crystal	symmetry	case	experiment	functional	volume per atom [Å³/atom]
Al2Y2SrO7	I4/mmm	-	-	r²SCANh	11.0
In2ReZr3	P4/mmm	-	-	r2SCAN	20.9
zinc-blende BeS	F-43m	-	-	PBE+D4	14.1
ordered Cd0.5Mg0.5F2	Cmmm	-	-	PBEsol	13.1
Cr4Sb3AsO16	Fmmm	-	-	r²SCAN+U	10.5
Na2O	Fm-3m	under uniaxial strain of -1% in the [001] direction	unstrained Na2O (Fm-3m): volume 14.25 Å³/atom (diffraction)	LAK	13.7
HfBBi	P-3m1	-	-	r²SCAN+D4	19.0
GaAgSiSe4	I-4	-	-	r²SCAN+rVV10	24.2
cubic TiBaO3	Pm-3m	-	volume 13.14 Å³/atom (298 K, diffraction)	r2SCAN	12.7
Cr2CoN3	P3m1	-	-	r2SCAN	8.5
ZrHf3BN3	Pm-3m	-	-	r2SCAN	12.2
MgSc5	R-3m	-	-	r2SCAN	24.7
MnLaSb2	P4/nmm	-	-	r2SCAN	26.8
SnCdSeTe	P3m1	-	-	LDA	31.4
SbCuS2	P3m1	-	SbCuS2 (Pnma): volume 20.69 Å³/atom (diffraction)	revPBE	21.5
NiCuAl	P3m1	+1.2% biaxial strain in the (10-10) plane	-	PET-OMAD-S (machine-learned potential)	12.2
NaLi3S2	Pn-3m	-	-	PET-OMAD-S (machine-learned potential)	17.5
RbCuO2	Cmcm	-	volume 19.50 Å³/atom (diffraction)	r²SCAN+rVV10	18.9
AuScSi	F-43m	-	AuScSi (P-6m2): volume 17.42 Å³/atom (diffraction)	PBEsol	19.1
V2NbO6	Pc	-	-	r²SCAN+U	10.7
ZnTe	F-43m	under an applied pressure of 1 GPa	ZnTe (F-43m) at ambient pressure: volume 28.22 Å³/atom (diffraction)	PBEsol	27.4
NbTiC	P3m1	-	-	revPBE	13.7
TaHfC2	P4/mmm	-	-	r2SCAN	11.7
ZnCaF4	C2/c	-	ZnCaF4 (I41/a): volume 13.00 Å³/atom (diffraction)	r²SCAN+rVV10	12.3